Computed values

| compound | symmetry | system | measured | functional | remark | result |
|---|---|---|---|---|---|---|
| Co2NiAl | P4/mmm | at 6 GPa | - | EAM (force field) | doubtful: it relaxed to a cell whose proportions differ from the given one's by over 8% | volume 11.8 Å³/atom |
| Cu2CdGeSe3S | Cm | - | - | r2SCAN + SOC | The undoped crystal's own electrons and holes change the coefficient by 10 μV/K or more up to 10¹⁹ per cm³ at 600 K and up to 10²⁰ at 900 K, and the second set's often at heavier doping and lower temperature too. Those values, of which some even have their sign reversed, hang on the gap, and on giving electrons and holes the same relaxation time. r2SCAN usually makes a gap too narrow. HSE06 gives these bands a gap of 0.97 eV | undoped conductivity over relaxation time (best conducting, 300 K) 0.0073 ×10¹⁸ per Ω m s; undoped conductivity over relaxation time (best conducting, 600 K) 0.29 ×10¹⁸ per Ω m s; undoped conductivity over relaxation time (best conducting, 900 K) 1.2 ×10¹⁸ per Ω m s; undoped conductivity over relaxation time (second, 300 K) 0.0058 ×10¹⁸ per Ω m s; undoped conductivity over relaxation time (second, 600 K) 0.24 ×10¹⁸ per Ω m s; undoped conductivity over relaxation time (second, 900 K) 1.0 ×10¹⁸ per Ω m s |
| LaHg<sub>2</sub> intermetallic | P6/mmm | - | - | r2SCAN | - | reflectance (450 nm) 45 %; reflectance (550 nm) 59 %; reflectance (633 nm) 67 %; reflectance (650 nm) 67 % |
| La<sub>3</sub>BiO<sub>3</sub> (lanthanum bismuth oxide) | C2/m | neutral O vacancy (VO), site 4i at 0.34 0 0.99, O-rich | - | r2SCAN | - | unrelaxed formation energy 6.73 eV; change of net moment 0.0 μB |
| SrPtAsO<sub>6</sub> | P312 | - | - | r2SCAN | - | magnetisation 0.097 T; spin polarisation at Fermi level -99 % |
| LiBaAlP2 | C2/m | - | - | r2SCAN | - | formation energy -1.06 eV/atom |
| ScPd<sub>5</sub>In<sub>4</sub> intermetallic | P4/mmm | - | - | r2SCAN | metallic, and in good metals electrons carry most of the heat | bulk over shear modulus 3.66; longitudinal sound speed 4.24 km/s; transverse sound speed 1.90 km/s; mean sound speed 2.14 km/s; Debye temperature 246 K; minimum lattice thermal conductivity 0.66 W/(m K) |
| MnPaI<sub>6</sub> (manganese protactinium iodide) | C2/m | - | - | r2SCAN+U+rVV10 | - | electron mass (at 15° from the normal to the bc plane) 4.4 m_e; electron mass (at 15° from c) 5.1 m_e; electron mass (along b) 38 m_e |
| Y<sub>5</sub>Ru<sub>2</sub>Te<sub>2</sub> (yttrium ruthenium telluride) | Cmce | - | - | r2SCAN+rVV10 | - | absorption of a small sphere in water (400 to 700 nm) 14 μm²/μm³; absorption of a small sphere in water (700 to 1350 nm) 6.5 μm²/μm³ |
| Tl<sub>2</sub>NdTbSe<sub>4</sub> (thallium neodymium terbium selenide) | P2/m | - | - | r2SCAN+rVV10 | - | electrons per atom (filled shells, Tl 6s) 1.9; band centre from the valence band top (filled shells, Tl 6s) -4.91 eV; electrons per atom (filled shells, Tl 6p) 0.9; electrons per atom (filled shells, Nd 5d) 1.8; electrons per atom (filled shells, Tb 5d) 1.8; electrons per atom (filled shells, Se 4p) 4.6 |
| Sr2Nb2O7 | Cmc21 | -2% uniaxial strain along [100] | - | PBEsol | - | mean electron effective mass 1.03 m_e |
| UPS | I4/mmm | - | - | MACE-MPA-0 (machine-learned potential) | - | lowest optical phonon at the zone centre (negative if imaginary) 80.21 cm⁻¹ |
| Sc<sub>4</sub>Cu<sub>3</sub>Au<sub>2</sub> intermetallic | C2/m | - | - | r2SCAN | - | nearest neighbours (Cu–Cu) 2.34 Å; nearest neighbours (Sc–Cu) 2.61 Å; nearest neighbours (Cu–Au) 2.76 Å |
| Ba<sub>5</sub>AgSi<sub>2</sub> (barium silver silicide) | I4/mcm | - | - | r2SCAN | - | density 4.47 g/cm³ |
| InN (indium nitride) | F-43m | -1.2% biaxial strain in the (001) plane | unstrained InN (P63mc): volume 15.39 Å³/atom (diffraction) | PBEsol | - | volume 15.4 Å³/atom |
| ordered Hf<sub>0.5</sub>Zr<sub>1.5</sub>NiGeSi | Cm | at 10 GPa | - | r2SCAN | - | lattice constant a 9.674 Å; lattice constant b 3.827 Å; lattice constant c 9.400 Å; density 8.335 g/cm³; mean distance to the nearest neighbour 2.448 Å; shortest distance from Zr to its first shell of neighbours 2.667 Å |
| SnGeIn<sub>2</sub>O<sub>5</sub> | P3m1 | - | - | HSE06 | - | computed smallest direct gap 1.208 eV; median energy of the optical transitions 4.630 eV |
| CuScAs2O7 | C2, no. 5 | p-type transport | - | r2SCAN + SOC | The undoped crystal's own electrons and holes change the coefficient by 10 μV/K or more up to 10¹⁹ per cm³ at 600 K and up to 10²⁰ at 900 K, and the second set's often at heavier doping and lower temperature too. Those values, of which some even have their sign reversed, hang on the gap, and on giving electrons and holes the same relaxation time. r2SCAN usually makes a gap too narrow. HSE06 gives these bands a gap of 2.11 eV; The holes are so heavy that they may hop rather than move in bands, which the calculation assumes | highest power factor over relaxation time (300 K) 12 ×10¹⁰ W/(m K² s); highest power factor over relaxation time (600 K) 12 ×10¹⁰ W/(m K² s); highest power factor over relaxation time (900 K) 8.8 ×10¹⁰ W/(m K² s) |
| Ag<sub>2</sub>CuAlSn intermetallic | Fmm2 | - | - | r2SCAN+D3(BJ) | doubtful: the cell and its end members may not have kept one structure | energy of mixing from Ag2CuSn2 and Ag2CuAl2 in the I4/mmm structure 67.28 meV/atom |
| Gd<sub>2</sub>Mn<sub>2</sub>O<sub>7</sub> (gadolinium manganese oxide) | Fd-3m | - | - | r2SCAN+U | - | net magnetic moment 1.82 μB/atom |
| Ir2B | P42/mnm | - | - | r2SCAN | - | reflectance at 58.4 nm by TDDFT 24.7 %; reflectance at 30.4 nm by TDDFT 2.74 %; depth of absorption at 58.4 nm by TDDFT 4.8 nm; depth of absorption at 30.4 nm by TDDFT 12.5 nm |
| VPd7 | I4/mmm | (100) surface, 7.7 Å film | - | HSEsol | - | density of states within about 0.2 eV of the Fermi level 0.471 states/eV per atom |
| ordered In<sub>0.8</sub>Ga<sub>0.2</sub>As<sub>0.8</sub>Sb<sub>0.2</sub> | R3m | - | - | PBEsol | - | formation energy -0.18 eV/atom |
| Hg(NO<sub>3</sub>)(OH) | P2<sub>1</sub>/c | - | - | r2SCAN+rVV10 | - | electron mass (along b) 0.55 m_e; electron mass (at 13° from the normal to the bc plane) 0.60 m_e; electron mass (at 13° from c) 0.96 m_e |
| Ni8GaSn8O3(BO3)15 | R3 | - | - | r2SCAN+U | - | shear modulus 87 GPa; Young's modulus 223 GPa |
| ordered In<sub>0.2</sub>Al<sub>0.8</sub>N | Cc | - | - | HSE06 | - | formation energy -1.16 eV/atom |
| CrSbF6 | R-3 | on the lattice of MoSbF6 | - | r2SCAN | - | net magnetic moment 0.38 μB/atom |
| YRhPdZn intermetallic | F-43m | - | - | r2SCAN | - | nearest neighbours (Rh–Zn) 2.80 Å; nearest neighbours (Y–Pd) 2.80 Å; nearest neighbours (Y–Rh) 2.80 Å |
| amorphous O<sub>66.67</sub>Si<sub>33.33</sub> | - | P incorporated on the O site (PO), mean over sites, Fermi level at the valence band's top, against black P and O2 molecules | - | r2SCAN | the same calculation in HSE06 failed its lab check; a learned potential made the glass | formation energy (charge +1) 5.04 eV; formation energy (charge 0) 6.70 eV; formation energy (charge -1) 10.72 eV |
| AgBiP<sub>2</sub>Se<sub>6</sub> | R-3 | Cl incorporated on the Se sublattice (ClSe), site 18f at 0.0 0.37 0.63 | - | r2SCAN+rVV10 with HSE06 band edges | further charges may be stable | transition level above valence band (+1/-1) 0.83 eV; transition level below conduction band (+1/-1) 1.22 eV |
| CCl<sub>3</sub>F<sub>3</sub>Si | C2/m | - | - | r2SCAN+D4 | doubtful | hole mass (harmonic mean over directions) 2.705 m_e |
| Sr(OH)I | C2/m | - | - | r2SCAN | - | mean Bader basin volume (Sr) 19.4 Å³; mean Bader basin volume (O) 18.9 Å³; mean Bader basin volume (H) 3.5 Å³; mean Bader basin volume (I) 53.5 Å³ |